DFT results

r2SCAN+rVV10 run on LiGeCl3 in R3c, (10-10) surface finished: surface energy = 0.24 J/m²
dielectric-dependent PBE0 run on interface between a-B2Ca2O5 and ML WSe2 (remark: a learned potential made the glass; this method failed its lab check) finished: theoretical insulator gap = 7.245 eV
DFT (r2SCAN) run on orthorhombic GaRhYCa in #38 finished: wavelength (dip in reflectance) = 440 nm, reflectance (dip in reflectance) = 49 %
hybrid DFT (HSE06) run on monoclinic PaTlK2Te4 in #10 finished: theoretical band gap = 1.15 eV
DFT (r2SCAN) run on Sr2PtTeO6 in C2/m finished: shear modulus = 48.0 GPa, Young's modulus = 128 GPa, Poisson ratio = 0.33, density = 7.10 g/cm³, hydrostatic bulk modulus = 121 GPa, universal anisotropy index = 2.2
r2SCAN+rVV10, against HSE06's band edges run on monoclinic Ga2Ag2Te3S in #5, Co_Ga finished: defect's acceptor level, above the valence-band top = 0.32 eV, defect's deepest level, from the nearer band edge = 0.32 eV
r2SCAN+rVV10 run on Mg(0001) (P63/mmc)/SiO2(001) (P41212) interface finished: shortest distance across = 1.97 Å
DFT (r2SCAN) run on Ti3Cu4 in I4/mmm finished: volume = 13.7 Å³ per atom [experiment: volume = 13.86 Å³/atom (diffraction)]
r2SCAN+rVV10 run on Fr2PuTe3 in C2/m finished: mean Bader charge (Fr) = 0.76 e, mean Bader charge (Pu) = 1.65 e, mean Bader charge (Te) = -1.05 e
DFT (r2SCAN) run on orthorhombic Pt2BaSi2 in #70 finished: net magnetic moment = 0.00 μB per atom
DFT (r2SCAN) run on hexagonal Pd6Y2As3 in #189 finished: theoretical band gap = 0.00 eV
r2SCAN+rVV10 run on C4H5BrN2S in Pca21 finished: electron density of states mass = 21 m_e, effective density of conduction states at 300 K = 2.3e+21 per cm³, distance to the next conduction band = 0.00 eV, hole mass = 5.8 m_e, hole density of states mass = 6.4 m_e, effective density of valence states at 300 K = 4.1e+20 per cm³
DFT (r2SCAN) run on cubic Re7U4Si6 in #229 finished: formation energy = -0.48 eV per atom
r2SCAN+rVV10 run on Tl3VSb3Se8 in R-3m finished: states at Fermi level with spin-orbit coupling = 0.23 per eV per atom
DFT (r2SCAN) run on Mg2InGa in P4/mmm finished: formation energy = -0.11 eV per atom
DFT (r2SCAN) run on rhombohedral Cr3Ta2Si in #166 finished: reflectance (450 nm) = 57 %, reflectance (550 nm) = 59 %, reflectance (633 nm) = 60 %, reflectance (650 nm) = 60 %
r2SCAN+rVV10 run on tetragonal VSeI in #119 finished: mean Bader basin volume (V) = 11.1 Å³, mean Bader basin volume (Se) = 30.6 Å³, mean Bader basin volume (I) = 36.3 Å³
an estimate of Ce³⁺'s light (PBEsol ΔSCF and a learned potential's force constants, scaled to measurement) run on tetragonal LuLa5Si12N22 in #104 finished: estimated energy of Ce³⁺'s 5d-4f emission = 2.34 eV
r2SCAN+U run on orthorhombic CoBa2F6 in #64 finished: rms displacement at 298 K (Ba, a) = 0.094 Å, rms displacement at 298 K (Ba, b) = 0.098 Å, rms displacement at 298 K (Ba, c) = 0.089 Å, rms displacement at 298 K (Co, a) = 0.094 Å, rms displacement at 298 K (Co, b) = 0.085 Å, rms displacement at 298 K (Co, c) = 0.090 Å
HSE06+SOC run on orthorhombic RhBa4SbO8 in #65, valence-band holes finished: Seebeck coefficient at 900 K (doping 1e+18 per cm³) = 784 μV/K, Seebeck coefficient at 900 K (doping 1e+19 per cm³) = 586 μV/K, Seebeck coefficient at 900 K (doping 1e+20 per cm³) = 388 μV/K, Seebeck coefficient at 900 K (doping 1e+21 per cm³) = 194 μV/K
DFT (r2SCAN) run on La2PtGe in P21/m finished: product of λ and the phonons' mean square energy in r2SCAN = 39 meV², logarithmic mean energy of the phonons that couple in r2SCAN = 10.1 meV
r2SCAN+U run on monoclinic FeCuPr2O6 in #14, element: Cu finished: field gradient Vzz at Cu = 0.25 10²¹ V/m², asymmetry η of the gradient at Cu = 0.35, quadrupole coupling of ⁶³Cu = 1.31 MHz, quadrupole resonance frequency of ⁶³Cu = 0.67 MHz
DFT (r2SCAN) run on tetragonal PdNiAs in #129 finished: mean Bader charge (Ni) = 0.14 e, mean Bader charge (Pd) = -0.02 e, mean Bader charge (As) = -0.12 e
hybrid DFT (HSE06) run on hexagonal Nb3CN2 in #187, F_N (site 2 of 3), 1 out of 16 (remark: doubtful: it includes the strain energy of another functional's geometry) finished: substitution energy = 0.11 eV
r2SCAN+rVV10 run on cubic ZnSr3O in #221 finished: unscreened plasma energy of free electrons = 2.90 eV, lowest plasmon = 7.56 eV, sunlight absorbed by an opaque piece = 55 %, daylight through a 10 nm film = 52 %, mean interband ε2 from 800 to 2500 nm = 13
DFT (r2SCAN) run on cubic Ir7Ni (110) surface in #225 finished: surface energy = 2.88 J/m²
DFT (r2SCAN) run on rhombohedral MgRbK3P2 in #160 finished: hole mass (harmonic mean over directions) = 2.586 m_e
hybrid DFT (HSE06) run on monoclinic C22H17As in #4 finished: theoretical band gap = 2.59 eV
r2SCAN+rVV10 with HSE06 band edges run on ThOS(001) (P4/nmm)/InGaSb2(001) (P-4m2) [zincblende (100)] interface finished: valence offset (film less substrate) = -2.13 eV, conduction offset (film less substrate) = -0.40 eV
DFT (r2SCAN) run on cubic SrSiO3 in #221, temperature: 600 K finished: lattice thermal conductivity = 8.2 W/(m K), isotopically pure lattice thermal conductivity = 8.2 W/(m K), lattice thermal conductivity in 100 nm grains = 6.6 W/(m K), lattice thermal diffusivity = 2.1 mm²/s, isochoric heat capacity = 3.87 MJ/(m³ K), heat capacity weighted anharmonic linewidth percent of frequency = 5.0
DFT (r2SCAN) run on WSeS in P-6m2 finished: density = 8.01 g/cm³, energy above competing phases = 14 meV/atom, cohesive energy = 5.23 eV/atom
DFT (r2SCAN) run on trigonal Sr2SF2 in #164 finished: lattice thermal conductivity in its best direction at 300 K by the Boltzmann equation in r2SCAN = 6.19 W/(m K)